La₄Au₃Ge (space group Pmm2) by HSE (remark: without LO-TO splitting) => highest optical phonon frequency at Γ 137 1/cm
Zn₃CoN (space group P4/mmm), uniaxial strain ∥ [001]: -2% by GGA-PBEsol (remark: without LO-TO splitting) => highest optical phonon frequency at Γ 833 1/cm
D019 Fe3Sn (space group P63/mmc), +5.4% shear strain between [11-20] and [0001] by SevenNet-0 (machine-learned potential) (remark: without LO-TO splitting) => highest optical phonon frequency at Γ 213 1/cm
β-Na₂CuP₂O₇ by r²SCAN (remark: without LO-TO splitting) => highest optical phonon frequency at Γ 1199 1/cm
Ti6CoPd (space group I4/mmm) by SevenNet-l3i5 (machine-learned potential) (remark: doubtful: it relaxed to a cell whose proportions differ from the given one's by over 8%; without LO-TO splitting) => highest optical phonon frequency at Γ 231 1/cm
TlIrCrO₆ (space group P312) by SevenNet-0 (machine-learned potential) (remark: without LO-TO splitting) => highest optical phonon frequency at Γ 591 1/cm
Sc4As3Se (space group Cmmm) by GGA-PBEsol (remark: without LO-TO splitting) => highest optical phonon frequency at Γ 272 1/cm
ilmenite-type KSbO₃ by r2SCANh (remark: without LO-TO splitting) => highest optical phonon frequency at Γ 673 1/cm
W4IrPt3 (space group Fmm2) by PET-OMat-S (machine-learned potential) (remark: without LO-TO splitting) => highest optical phonon frequency at Γ 194 1/cm
MgLaNi₂P₂ (space group P-3m1), biaxially strained by -1.5% in the (11-20) plane by GGA-PBEsol (remark: without LO-TO splitting) => highest optical phonon frequency at Γ 349 1/cm
AgSnSeF (space group P4/nmm) by N12 (remark: without LO-TO splitting) => highest optical phonon frequency at Γ 233 1/cm
K₂AgF₃ (space group P-3m1) by WC (remark: without LO-TO splitting) => highest optical phonon frequency at Γ 280 1/cm
TaVIr₁₀ (space group Imm2) by PET-OMat-S (machine-learned potential) (remark: without LO-TO splitting) => highest optical phonon frequency at Γ 235 1/cm
avogadrite (KBF4) (space group Pnma) by r²SCAN (remark: without LO-TO splitting) => highest optical phonon frequency at Γ 1165 1/cm
t-LaNbO₄, biaxially strained by +0.8% in the (001) plane by r²SCAN (remark: without LO-TO splitting) => highest optical phonon frequency at Γ 802 1/cm; vs experiment: unstrained LaNbO4 (monoclinic fergusonite, C2/c): highest zone-centre phonon 803.4 cm⁻¹ (powder, 300 K, Raman spectroscopy)
SrThBr₆ (space group C2/m) by rVV10 (remark: without LO-TO splitting) => highest optical phonon frequency at Γ 184 1/cm
Al₄N₃P (space group P3m1), under an applied pressure of 12 GPa by r²SCAN (remark: without LO-TO splitting) => highest optical phonon frequency at Γ 831 1/cm
Mg₂(BO₃)F (space group Pnma) by r²SCAN (remark: without LO-TO splitting) => highest optical phonon frequency at Γ 1433 1/cm
D022 VAl₃, +1% biaxial strain parallel to (110), zero out-of-plane strain by HSE (remark: without LO-TO splitting) => highest optical phonon frequency at Γ 399 1/cm
gamma-SeO2 (space group Pmc21) by r2SCAN+rVV10 (remark: without LO-TO splitting) => highest optical phonon frequency at Γ 934 1/cm
H₂SO₄ (space group C2/c) by DFT-LDA (remark: without LO-TO splitting) => highest optical phonon frequency at Γ 2410 1/cm
double perovskite Sr₂CoTeO₆ by r2SCAN+U (remark: without LO-TO splitting) => highest optical phonon frequency at Γ 724 1/cm; vs experiment: highest zone-centre phonon 753 cm⁻¹ (powder, 295 K, unpolarised Raman scattering)
VZn2Ga (space group P4/mmm) by HSE12s+SOC (remark: without LO-TO splitting) => highest optical phonon frequency at Γ 270 1/cm
Pb3AlF9·H2O (space group P-1) by r²SCAN (remark: without LO-TO splitting) => highest optical phonon frequency at Γ 3499 1/cm